Simulation summary

Mg2Pd5Hg2Zn (P4/mmm) / PBEsol, quasi-harmonic to first order / mean linear thermal expansion at 300 K by PBEsol: 14.8 10⁻⁶/K / mean linear thermal expansion from 300 to 1000 K by PBEsol: 15.4 10⁻⁶/K / mean Grüneisen parameter at 300 K by PBEsol: 2.24 / thermal pressure coefficient at 300 K by PBEsol: 5.64 MPa/K
InAuAgSb (P3m1, #156) / PET-OMat-S (machine-learned potential) / lowest optical phonon at the zone centre (negative if imaginary): 61.71 cm⁻¹
GaRuO4 (P2/c, #13) / r²SCAN / spin polarisation of a current along its best direction: 0.0 % / largest altermagnetic splitting: 0.00 eV / mean altermagnetic splitting: 0.000 eV
LaYGeI2, sheet, biaxially strained in plane by +0.75% / GGA-PBE / calculated band gap: 0.4 eV
inverse Heusler Fe2NiAl / GGA-PBE / largest atomic moment: 2.63 μB / magnetisation: 1.19 T / size of the spin polarisation at Fermi level: 2 % / lead of parallel spins over the best other order: 79 meV per magnetic atom; vs measured: saturation moment per atom = 1.115 μB (inverse Heusler, Hg2CuTi type, SQUID magnetometry)
Sn(SCN)2 (P-1, #2) / r²SCAN+rVV10 / volume: 19 Å³/atom; vs measured: volume = 19.85 Å³/atom (diffraction)
Al (Fm-3m), +1.5% biaxial strain in the (001) plane / GGA-PBEsol / density of states within about 0.2 eV of the Fermi level: 0.393 states/eV per atom / mean Fermi velocity: 14.93 10⁵ m/s / Drude plasma energy (mean over directions): 12.45 eV / Drude plasma energy (in the basal plane): 12.54 eV / Drude plasma energy (along c): 12.28 eV / resistivity times mean free path, ρλ (mean over directions): 5.059 10⁻¹⁶ Ω m²; vs measured: unstrained Al (Fm-3m): plasma energy = 14.9 eV, plasma energy = 15.2 eV (from fit of measured dielectric function to free-electron model, optical), plasma energy = 14.76 eV (Drude fit to measurements, epsilon infinity taken as 1), product of resistivity and mean free path = 7.6 10⁻¹⁶ Ω m² (single crystal, by Fuchs' model, residual resistivity against thickness)
SnGeO3 (R32, #155) / GGA-PBE / lowest optical phonon at the zone centre (negative if imaginary): -78.78 cm⁻¹
WSnTe2Se2 (P-1, #2) / PET-OMAD-S (machine-learned potential) / volume: 28 Å³/atom
AuInTe2 (P4_2/mbc, #135) / r²SCAN+rVV10 / shear modulus: 16 GPa / Young's modulus: 40 GPa
Co2Pt3PdSi3 (Amm2, #38) / MACE-MPA-0 (machine-learned potential) (remark: doubtful: it relaxed to a cell whose proportions differ from the given one's by over 8%) / volume: 14 Å³/atom
UON (R-3m, #166) / r²SCAN+rVV10 / formation energy: -2.7 eV/atom